## Bi2CdS4 (bismuth cadmium sulfide) (C2/m), at the r2SCAN+rVV10 geometry
HISS results
theoretical lowest direct bandgap: 2.42 eV

## Ce2AuP2O (P-1)
HSE06 results
theoretical lowest direct bandgap: 0.63 eV

## monoclinic hafnium dioxide
PBE0 results
theoretical lowest direct bandgap: 6.55 eV
theoretical band gap including spin-orbit coupling: 6.48 eV
crystallographic density Dx: 10.08 g cm⁻³
formation energy ΔEcp relative to the most competing phases: -380 meV atom⁻¹
expt.: smallest direct gap 5.61 eV (monoclinic, powder, 300 K, diffuse reflectance), band gap 6.0 eV (monoclinic, approximate), density 10.3 g/cm³ (monoclinic, powder)

## CuMgPtO4 (copper magnesium platinum oxide) (Imma)
HSE06 results
theoretical lowest direct bandgap: 3.23 eV
theoretical band gap including spin-orbit coupling: 3.14 eV

## Na3Ca2RuO6 (C2/m)
HSE06 results
theoretical lowest direct bandgap: 3.09 eV

## FrIBr6 (C2/m)
HSE06 results
theoretical lowest direct bandgap: 1.85 eV
theoretical band gap including spin-orbit coupling: 1.71 eV
theoretical smallest direct gap including spin–orbit coupling (SOC): 1.71 eV

## RbCuF5 (rubidium copper fluoride) (P4/mmm)
r2SCAN results
theoretical lowest direct bandgap: 0.83 eV

## VO(AsO4) (P4/n)
HSE06 results
theoretical lowest direct bandgap: 3.90 eV
theoretical band gap including spin-orbit coupling: 3.66 eV

## ZrNAt (Pmmn)
HSE06 results
theoretical lowest direct bandgap: 1.55 eV
theoretical band gap including spin-orbit coupling: 0.95 eV
theoretical smallest direct gap including spin–orbit coupling (SOC): 0.95 eV

## K6HBr5 (C2/m)
HSE06 results
theoretical lowest direct bandgap: 4.95 eV
theoretical band gap including spin-orbit coupling: 4.81 eV

## defect chalcopyrite mercury selenogallate (I-4)
HSE06 results
theoretical lowest direct bandgap: 1.90 eV
theoretical band gap including spin-orbit coupling: 1.75 eV
theoretical smallest direct gap including spin–orbit coupling (SOC): 1.75 eV
expt.: smallest direct gap 1.95 eV (thiogallate, 300 K, optical), band gap 1.8 eV (powder, 295 K, diffuse reflectance)

## Ba2ZnF6 (barium zinc fluoride) (I4/mmm)
r2SCAN results
theoretical lowest direct bandgap: 6.77 eV

## TlCoScCl6 (thallium cobalt scandium chloride) (C2)
HSE06 results
theoretical lowest direct bandgap: 3.92 eV
theoretical band gap including spin-orbit coupling: 3.90 eV

## Mn3Cr3O8 (manganese chromium oxide) (C2/m)
r²SCAN+U results
theoretical lowest direct bandgap: 1.21 eV

## MgFeSn2O6 (P1)
HSE06 results
theoretical lowest direct bandgap: 1.63 eV
theoretical band gap including spin-orbit coupling: 1.63 eV

## Rb2CdBr4 (rubidium cadmium bromide) (P2_1/m)
HSE06 results
theoretical lowest direct bandgap: 4.36 eV
theoretical band gap including spin-orbit coupling: 4.29 eV